{"formula": "MgPd4Zn2Sn", "sg": "P4/mmm", "xc": "r²SCAN", "plasma frequency [eV]": 6.74, "rms Fermi velocity [×10⁵ m/s]": 8.72, "resistivity times mean free path [×10⁻¹⁶ Ω m²]": 9.74, "lowest plasma frequency [eV]": 6.07, "highest plasma frequency [eV]": 7.05, "resistivity times mean free path along best axis [×10⁻¹⁶ Ω m²]": 9.05}
{"formula": "Y2Co2Cu", "sg": "Immm", "case": "(011) surface, ending in half a plane of Cu over Co", "xc": "r²SCAN", "outer atoms move out from slab middle (Cu) [Å]": -0.29}
{"formula": "monoclinic FeVTe4", "sg": "C2/m", "xc": "r2SCAN+rVV10", "states at Fermi level with spin-orbit coupling [per eV per atom]": 0.51}
{"formula": "hexagonal FrCoBr3", "sg": "P6_3/mmc", "xc": "HSE", "sizes of the largest moments within atomic spheres (Co) [μB]": 2.68}
{"formula": "orthorhombic CaLaNi4In2", "sg": "Pmm2", "xc": "r²SCAN", "colour CIELAB (L*)": 78, "colour CIELAB (a*)": 2, "colour CIELAB (b*)": 1, "colour CIELAB (C*)": 2}
{"formula": "YCoIn5", "sg": "P4/mmm", "xc": "rSCAN", "density of states within about 0.2 eV of the Fermi level [states/eV per atom]": 0.328}
{"formula": "monoclinic chromium(III) chloride", "sg": "C2/m", "xc": "GGA-PBE", "volume [Å³/atom]": 26.8, "experiment": "CrCl3 (P3212): volume = 22.60 Å³/atom (diffraction)"}
{"formula": "monoclinic Ca2Pt2Cu", "sg": "C2/c", "xc": "r²SCAN", "plasma frequency [eV]": 3.66, "rms Fermi velocity [×10⁵ m/s]": 5.66, "resistivity times mean free path [×10⁻¹⁶ Ω m²]": 21.9, "lowest plasma frequency [eV]": 3.30, "highest plasma frequency [eV]": 4.03, "resistivity times mean free path along best axis [×10⁻¹⁶ Ω m²]": 19.1}
{"formula": "orthorhombic Y3ScGe2C", "sg": "Immm", "xc": "r²SCAN", "volume [Å³/atom]": 22.3}
{"formula": "monoclinic Mn2Rh3Ir2", "sg": "C2/m", "xc": "r²SCAN", "net magnetic moment [μB/atom]": 0.00}
{"formula": "monoclinic Y6C3SeS2", "sg": "C2/m", "xc": "r²SCAN", "nearest neighbours (Y–C) [Å]": 2.50, "nearest neighbours (Y–S) [Å]": 2.83, "nearest neighbours (Y–Se) [Å]": 2.88}
{"formula": "1T-iron(II) iodide", "xc": "r²SCAN", "formation energy [eV/atom]": -0.33, "experiment": "formation enthalpy = -27 kcal/mol (298 K)"}
{"formula": "orthorhombic Ti2ZnGa5", "sg": "Cmmm", "xc": "HSE", "formation energy [eV/atom]": -0.33}
{"formula": "tetragonal SrAu4", "sg": "I4/mmm", "xc": "r²SCAN", "interband ε2 (3 eV)": 6.2, "interband ε2 (5 eV)": 5.1}
{"formula": "tetragonal Ra2AmTaO6", "sg": "I4/m", "xc": "r²SCAN", "site moments (Am) [μB]": 5.37}
{"formula": "TaCrAl", "sg": "Amm2", "xc": "r²SCAN", "log moment slope with log volume": 6.46, "hydrostatic bulk modulus [GPa]": 172}
{"formula": "trigonal Cs2LiIrBr6", "sg": "P-3m1", "xc": "HSE", "calculated least direct gap [eV]": 3.06, "calculated band gap with spin-orbit coupling [eV]": 2.92, "calculated least direct gap with spin-orbit coupling [eV]": 2.92}
{"formula": "monoclinic Ca2PbSnO6", "sg": "P2_1/c", "case": "(010) surface plane, 8.7 Å slab", "xc": "r2SCAN+rVV10", "surface ionization energy [eV]": 6.44}
{"formula": "monoclinic Tl2AgPaTe4", "sg": "P2/m", "xc": "r2SCAN+rVV10", "electron density of states mass [m_e]": 6.2, "effective density of conduction states at 300 K [per cm³]": 3.9e+20, "distance to the next conduction band [eV]": 0.08, "hole mass [m_e]": 0.52, "hole density of states mass [m_e]": 2.0, "effective density of valence states at 300 K [per cm³]": 6.9e+19}
{"formula": "Sn2O(SO4)", "sg": "P-421c", "case": "interstitial Li, in the growth that favours it most", "xc": "r2SCAN with HSE06 band edges", "formation energy with Fermi level at valence band top (charge +1) [eV]": -0.77}
{"formula": "monoclinic SrSnGeO5", "sg": "C2/c", "case": "holes", "xc": "HSE06+SOC", "Seebeck coefficient at 300 K (doping 1e+18 per cm³) [μV/K]": 712, "Seebeck coefficient at 300 K (doping 1e+19 per cm³) [μV/K]": 513, "Seebeck coefficient at 300 K (doping 1e+20 per cm³) [μV/K]": 315, "Seebeck coefficient at 300 K (doping 1e+21 per cm³) [μV/K]": 123}
{"formula": "cubic LiNbIrIn", "sg": "F-43m", "xc": "r²SCAN", "distance to the next valence band [eV]": 1.86}
{"formula": "monoclinic AgCuGa2Te2Se2", "sg": "C2", "case": "(120) surface plane", "xc": "r2SCAN+rVV10", "surface energy [J/m2]": 0.49}
{"formula": "triclinic CsBi2Br7", "sg": "P-1", "xc": "r2SCAN+rVV10", "mean Bader charge (Cs) [e]": 0.87, "mean Bader charge (Bi) [e]": 1.50, "mean Bader charge (Br) [e]": -0.55}